{"compound": "ordered CdS0.25Se0.75", "space_group": "Pm, #6", "system": "under biaxial strain of +1.6% in the (001) plane", "method": "hybrid DFT (HSE06)", "cell volume per atom [Å³ per atom]": 28.5}
{"compound": "F2 Se1 W1", "space_group": "Cmcm, #63", "method": "r²SCAN+U+rVV10", "cell volume per atom [Å³ per atom]": 19.1}
{"compound": "Ge3NbO8", "space_group": "Cmmm", "method": "DFT (r2SCAN)", "cell volume per atom [Å³ per atom]": 9.6}
{"compound": "Tl4Nb2S11", "space_group": "P-1", "method": "DFT (PBEsol)", "cell volume per atom [Å³ per atom]": 24.9, "experiment": "volume 25.44 Å³/atom (diffraction)"}
{"compound": "Ba3 Li1 O6 Rh1", "space_group": "C2/c, #15", "method": "DFT (r2SCAN)", "cell volume per atom [Å³ per atom]": 15.4}
{"compound": "Br1 Cl4 Ga1 Mn1", "space_group": "C2/m, #12", "method": "r²SCAN+U+rVV10", "cell volume per atom [Å³ per atom]": 28.3}
{"compound": "C8 Na1 Ta7 Yb2", "space_group": "P-3m1, #164", "system": "NSP calculation", "method": "DFT (r2SCAN)", "cell volume per atom [Å³ per atom]": 13.5}
{"compound": "Al5 Mg1 Sc6", "space_group": "Cmmm, #65", "method": "DFT (r2SCAN)", "cell volume per atom [Å³ per atom]": 19.7}
{"compound": "HfRhSn", "space_group": "P-62c", "method": "DFT (r2SCAN)", "cell volume per atom [Å³ per atom]": 18.6}
{"compound": "Cu2 Mg1 Te4 V1", "space_group": "I-42m, #121", "method": "DFT (PBEsol)", "cell volume per atom [Å³ per atom]": 27.3}
{"compound": "Au1 Ba4 Pd1 Sr6", "space_group": "Pmmm, #47", "method": "MACE-MPA-0 (machine-learned potential)", "cell volume per atom [Å³ per atom]": 50.8}
{"compound": "Co1 Cu3 Ni2 Sn6", "space_group": "R-3, #148", "method": "hybrid DFT (HSE06)", "cell volume per atom [Å³ per atom]": 17.7}
{"compound": "C6H12S2", "space_group": "P-1", "system": "at 1 GPa", "method": "r²SCAN+D3(BJ)", "cell volume per atom [Å³ per atom]": 9.1}
{"compound": "Ag1 Ca1 Pb2", "space_group": "P4/nmm, #129", "method": "SOGGA", "cell volume per atom [Å³ per atom]": 25.3}
{"compound": "In2 Rh1 V5", "space_group": "P-4m2, #115", "method": "MACE-MPA-0 (machine-learned potential)", "cell volume per atom [Å³ per atom]": 15.3}
{"compound": "Cr3 Cu2 S8 Sn1", "space_group": "R-3m, #166", "method": "DFT (r2SCAN)", "cell volume per atom [Å³ per atom]": 18.0}
{"compound": "Sr5In5Si", "space_group": "P-6m2", "method": "DFT (r2SCAN)", "cell volume per atom [Å³ per atom]": 31.9}
{"compound": "C1 Ge3 Si6 Sn2", "space_group": "C2, #5", "system": "under biaxial strain of +1.6% in the (001) plane", "method": "SevenNet-0 (machine-learned potential)", "cell volume per atom [Å³ per atom]": 21.2}
{"compound": "Al1 Cu1 F4", "space_group": "P-43m, #215", "system": "under an applied pressure of 4 GPa", "method": "DFT (PBEsol)", "cell volume per atom [Å³ per atom]": 12.9}
{"compound": "Nb2CAs MAX phase", "space_group": "P6_3/mmc, #194", "method": "revTPSS", "cell volume per atom [Å³ per atom]": 14.2}
{"compound": "Ac1 Ba1 N1 O3 Si1", "space_group": "Pnma, #62", "method": "DFT (r2SCAN)", "cell volume per atom [Å³ per atom]": 15.2}
{"compound": "Co1 Cu1 Ni4", "space_group": "P4/mmm, #123", "method": "DFT (r2SCAN)", "cell volume per atom [Å³ per atom]": 10.7}
{"compound": "alpha-PbO2-type SnO2", "space_group": "Pbcn, #60", "method": "DFT (r2SCAN)", "cell volume per atom [Å³ per atom]": 11.9, "experiment": "SnO2 (P42/mnm): volume 11.91 Å³/atom (diffraction)"}
{"compound": "O7 Rb3 U2", "space_group": "Cmcm, #63", "method": "r²SCAN+U", "cell volume per atom [Å³ per atom]": 17.9}
{"compound": "Au8GaAl2", "space_group": "C2/m", "method": "DFT (r2SCAN)", "cell volume per atom [Å³ per atom]": 17.3}
{"compound": "K3Y3SnS8", "space_group": "R-3m", "method": "r²SCAN+rVV10", "cell volume per atom [Å³ per atom]": 26.7}
{"compound": "Mg1 Ni1 O7 P2", "space_group": "C2, #5", "method": "r²SCAN+U", "cell volume per atom [Å³ per atom]": 10.6}
{"compound": "Pr2Te4O11", "space_group": "C2/c", "method": "r²SCAN+D3", "cell volume per atom [Å³ per atom]": 15.4, "experiment": "volume 15.30 Å³/atom (diffraction)"}
{"compound": "Sr1 Te3", "space_group": "P-42_1m, #113", "system": "under an applied pressure of 2 GPa", "method": "SevenNet-0 (machine-learned potential)", "remark": "doubtful", "cell volume per atom [Å³ per atom]": 31.8}
{"compound": "Be31ZnC16", "space_group": "I-43m", "method": "DFT (r2SCAN)", "cell volume per atom [Å³ per atom]": 6.9}
{"compound": "HgAsS2Br", "space_group": "P21/m", "method": "r²SCAN+rVV10", "cell volume per atom [Å³ per atom]": 26.2}
{"compound": "anorpiment (As2S3)", "method": "r²SCAN+D3(BJ)", "cell volume per atom [Å³ per atom]": 24.7, "experiment": "volume 24.42 Å³/atom (diffraction)"}